DFT results

NbCoSn half-Heusler | DFT-LDA | volume 17 Å³/atom; vs experiment: volume = 17.53 Å³/atom (diffraction)
AuGeAs (Cc) | r²SCAN with spin-orbit coupling | band gap with spin-orbit coupling in r2SCAN 0.22 eV